Researchers measured FeBi2Se2Cl3O7 (P21/m, 30 atoms per cell, 90 K, diffraction) and found that its unit cell volume is 503.1 Å³, or 16.77 Å³ per atom. When SrFe4As12 (filled skutterudite, Im-3, Z = 2) is measured, the unit cell volume is 582.4 Å³, or 17.13 Å³ per atom. When CuInS2 (chalcopyrite, I-42d, 16 atoms per cell) is measured, the unit cell volume is 337 Å³, or 21.06 Å³ per atom. Researchers measured Cs2MoCl6 (Fm-3m, Z = 4, single crystal, 293 K, single-crystal X-ray diffraction) and found that its unit cell volume is 1065 Å³, or 29.58 Å³ per atom. Researchers measured SrMnO3 (Pm-3m, 5 atoms per cell, polycrystal, 95.8% dense, 170 K, X-ray diffraction) and found that its unit cell volume is 54.82 Å³, or 10.96 Å³ per atom. Researchers measured KMn2Zn3Si12O30 (P6cc, 96 atoms per cell, diffraction) and found that its unit cell volume is 1363 Å³, or 14.20 Å³ per atom. When TiC (Fm-3m, 8 atoms per cell, diffraction) is measured, the unit cell volume is 81.07 Å³, or 10.13 Å³ per atom. Researchers measured C6H2NS (P212121, Z = 8, 100 K, diffraction) and found that its unit cell volume is 979 Å³, or 12.24 Å³ per atom. When YIn2Ni (Cmcm, Z = 4, diffraction) is measured, the unit cell volume is 328.2 Å³, or 20.52 Å³ per atom. When LiPd2Ge (Heusler (L2_1A type), Fm-3m, Z = 4, X-ray diffraction) is measured, the unit cell volume is 217.1 Å³, or 13.57 Å³ per atom. When ScCl3 (hexagonal, R-3, hexagonal axes, 24 atoms per cell) is measured, the unit cell volume is 627.1 Å³, or 26.13 Å³ per atom. Researchers measured SrCrF4 (I4/mcm, Z = 4, diffraction) and found that its unit cell volume is 351.4 Å³, or 14.64 Å³ per atom. Researchers measured CuCrS2 (layered rhombohedral, ordered, R3m, hexagonal axes, Z = 3, hexagonal setting, powder X-ray diffraction) and found that its unit cell volume is 196 Å³, or 16.33 Å³ per atom. Researchers measured KH2AsO4 (tetragonal, I-42d, 32 atoms per cell, 298 K) and found that its unit cell volume is 416.8 Å³, or 13.03 Å³ per atom. When La7Sb11Br4 (Pnma, Z = 4, diffraction) is measured, the unit cell volume is 2621 Å³, or 29.78 Å³ per atom. When YPd3 (Pm-3m, Z = 1, diffraction) is measured, the unit cell volume is 66.97 Å³, or 16.74 Å³ per atom.